[PBE0] delafossite PdCrO2: rigidity modulus μ of the isotropic aggregate = 79.8 GPa, polycrystalline Young's modulus E = 211 GPa, Poisson's ratio of a randomly oriented polycrystal = 0.319, C11 = 271 GPa, C12 = 105 GPa, C13 = 134 GPa
[PBE0] Zr2SnC MAX phase: rigidity modulus μ of the isotropic aggregate = 86.6 GPa, polycrystalline Young's modulus E = 214 GPa, Poisson's ratio of a randomly oriented polycrystal = 0.238, C11 = 235 GPa, C12 = 69.8 GPa, C13 = 95.2 GPa [experiment: Young's modulus = 178 GPa]
[BLYP] RbCaF3 (Pm-3m, no. 221): rigidity modulus μ of the isotropic aggregate = 25.5 GPa, polycrystalline Young's modulus E = 64.5 GPa, Poisson's ratio of a randomly oriented polycrystal = 0.264, C11 = 95.3 GPa, C12 = 20.7 GPa, C13 = 20.7 GPa [experiment: shear modulus = 27.28 GPa (cubic perovskite, 298 K, Hill average of measured single-crystal elastic constants, ultrasonic pulse), Poisson's ratio = 0.27 (cubic perovskite, 298 K, Hill average of measured single-crystal elastic constants, ultrasonic pulse)]
[rev-vdW-DF2] HoVO4 (I41/amd, no. 141): rigidity modulus μ of the isotropic aggregate = 52.9 GPa, polycrystalline Young's modulus E = 141 GPa, Poisson's ratio of a randomly oriented polycrystal = 0.333, C11 = 258 GPa, C12 = 50.9 GPa, C13 = 86.6 GPa [experiment: C11 = 246.4 GPa]
[rev-vdW-DF2] CaSnO3 (Pnma, no. 62): rigidity modulus μ of the isotropic aggregate = 80.2 GPa, polycrystalline Young's modulus E = 204 GPa, Poisson's ratio of a randomly oriented polycrystal = 0.274, C11 = 279 GPa, C12 = 93.0 GPa, C13 = 110 GPa [experiment: shear modulus = 89.3 GPa (powder, ultrasonic interferometry)]
[vdW-DF2] diopside (CaMgSi2O6) (C2/c): rigidity modulus μ of the isotropic aggregate = 65.7 GPa, polycrystalline Young's modulus E = 163 GPa, Poisson's ratio of a randomly oriented polycrystal = 0.237, C11 = 195 GPa, C12 = 65.0 GPa, C13 = 50.3 GPa [experiment: shear modulus = 64.9 GPa (diopside, single crystal, 298 K, isotropic average), Young's modulus = 160.3 GPa (diopside), Poisson's ratio = 0.25 (diopside, isotropic Voigt-Reuss-Hill average from single-crystal elastic constants)]
[LDA] hexagonal MgB2: rigidity modulus μ of the isotropic aggregate = 128 GPa, polycrystalline Young's modulus E = 303 GPa, Poisson's ratio of a randomly oriented polycrystal = 0.184, C11 = 452 GPa, C12 = 66.3 GPa, C13 = 41.9 GPa [experiment: shear modulus = 115.6 GPa (polycrystal, 295 K, resonant ultrasound spectroscopy), Young's modulus = 273.5 GPa (ceramic, resonant ultrasound spectroscopy), Poisson's ratio = 0.183 (ceramic, resonant ultrasound spectroscopy)]
[optB86b-vdW] tetragonal zircon BiVO4: rigidity modulus μ of the isotropic aggregate = 35.6 GPa, polycrystalline Young's modulus E = 97.2 GPa, Poisson's ratio of a randomly oriented polycrystal = 0.365, C11 = 201 GPa, C12 = 43.7 GPa, C13 = 86.3 GPa
[r²SCAN+rVV10] zinc-blende HgSe (F-43m): rigidity modulus μ of the isotropic aggregate = 12.6 GPa, polycrystalline Young's modulus E = 34.9 GPa, Poisson's ratio of a randomly oriented polycrystal = 0.391, C11 = 61.8 GPa, C12 = 49.2 GPa, C13 = 49.2 GPa [experiment: shear modulus = 14.8 GPa (isotropic average of measured elastic constants), Poisson's ratio = 0.361 (isotropic average of measured elastic constants), C11 = 69 GPa (0 K, 10 MHz ultrasonic pulse-echo), C12 = 44 GPa (300 K)]
[OFR2] spinel Sn3N4 (Fd-3m, no. 227): rigidity modulus μ of the isotropic aggregate = 99.1 GPa, polycrystalline Young's modulus E = 251 GPa, Poisson's ratio of a randomly oriented polycrystal = 0.266, C11 = 267 GPa, C12 = 135 GPa, C13 = 135 GPa [experiment: shear modulus = 64 GPa (γ, spinel, nanoindentation)]
[SCAN] beta-Mo2N: rigidity modulus μ of the isotropic aggregate = 97.5 GPa, polycrystalline Young's modulus E = 266 GPa, Poisson's ratio of a randomly oriented polycrystal = 0.365, C11 = 583 GPa, C12 = 166 GPa, C13 = 252 GPa [experiment: Mo2N (fcc, Fm-3m): Young's modulus = 401 GPa (film, nanoindentation)]
[HSE06+D3] akimotoite (MgSiO3): rigidity modulus μ of the isotropic aggregate = 142 GPa, polycrystalline Young's modulus E = 352 GPa, Poisson's ratio of a randomly oriented polycrystal = 0.240, C11 = 487 GPa, C12 = 161 GPa, C13 = 90.3 GPa [experiment: shear modulus = 132 GPa (single crystal, Brillouin spectroscopy at room conditions), Poisson's ratio = 0.24 (akimotoite), C11 = 472 GPa (ilmenite structure, 298 K), C12 = 168 GPa (ilmenite, single crystal), C13 = 70 GPa (ilmenite structure, 298 K); MgSiO3 (phase not stated): Young's modulus = 90 GPa (ceramic)]